Simulation summary

Task: estimate the r2SCAN meta-GGA result for CuCl (Pa-3).
Answer: elastic shear modulus 20.0 GPa, modulus of elasticity 54.5 GPa, Poisson's ratio ν 0.36, mass density 4.76 g/cm3, bulk modulus B 65.9 GPa and A^U 0.02
Experimentally, CuCl (F-43m) has a shear modulus of 8.9 GPa, a Young's modulus of 24.8 GPa and a bulk modulus of 38.1 GPa (powder, high-pressure neutron diffraction). Experimentally, CuCl (zincblende, F-43m) has a Poisson's ratio of 0.396 (Hill average from single-crystal stiffnesses, ultrasonic pulse). Experimentally, CuCl (γ, zincblende, F-43m) has a density of 4.14 g/cm³.

Task: estimate the DFT (PBEsol) result for Zr5NiSb3 (No. 193).
Answer: elastic shear modulus 72 GPa and modulus of elasticity 182 GPa

Task: estimate the r²SCAN+rVV10 result for La2SbTe (No. 123).
Answer: elastic shear modulus 32.2 GPa, modulus of elasticity 82.0 GPa, Poisson's ratio ν 0.27, mass density 6.40 g/cm3, bulk modulus B 59.8 GPa and A^U 2.4

Q: What does r2SCAN meta-GGA give for Ag2Al2GeO6 (C2/m)?
A: The elastic shear modulus is 44.3 GPa, the modulus of elasticity is 120 GPa, the Poisson's ratio ν is 0.35, the mass density is 5.56 g/cm3, the bulk modulus B is 136 GPa and the A^U is 19.

Q: What does r²SCAN+rVV10 give for LiGaBr4 (P21/c)?
A: The elastic shear modulus is 8.8 GPa, the modulus of elasticity is 21.7 GPa, the Poisson's ratio ν is 0.24, the mass density is 3.93 g/cm3, the bulk modulus B is 13.6 GPa and the A^U is 0.35.

Q: What does r2SCAN meta-GGA give for CaRhCu (No. 74)?
A: The elastic shear modulus is 42.5 GPa, the modulus of elasticity is 113 GPa, the Poisson's ratio ν is 0.32, the mass density is 6.74 g/cm3, the bulk modulus B is 105 GPa and the A^U is 0.38.

Q: What does r²SCAN+U give for Gd7Ti8O26 (No. 1)?
A: The elastic shear modulus is 67 GPa and the modulus of elasticity is 172 GPa.

Q: What does r2SCAN meta-GGA give for Ba2AuGe (No. 63)?
A: The elastic shear modulus is 13.4 GPa, the modulus of elasticity is 34.5 GPa, the Poisson's ratio ν is 0.28, the mass density is 6.33 g/cm3, the bulk modulus B is 24.5 GPa and the A^U is 1.7.

Q: What does r2SCAN meta-GGA give for InAlF4 (No. 15)?
A: The elastic shear modulus is 21.0 GPa, the modulus of elasticity is 54.6 GPa, the Poisson's ratio ν is 0.30, the mass density is 4.50 g/cm3, the bulk modulus B is 46.1 GPa and the A^U is 8.9.

Q: What does r2SCAN meta-GGA give for Al2SiTe (No. 33)?
A: The elastic shear modulus is 32 GPa and the modulus of elasticity is 81 GPa.

Q: What does r2SCAN meta-GGA give for LaSi (lanthanum monosilicide) (No. 63)?
A: The elastic shear modulus is 45 GPa and the modulus of elasticity is 112 GPa.

Task: estimate the r²SCAN+rVV10 result for Ag2CdBr4 (I-42m).
Answer: elastic shear modulus 3 GPa and modulus of elasticity 8 GPa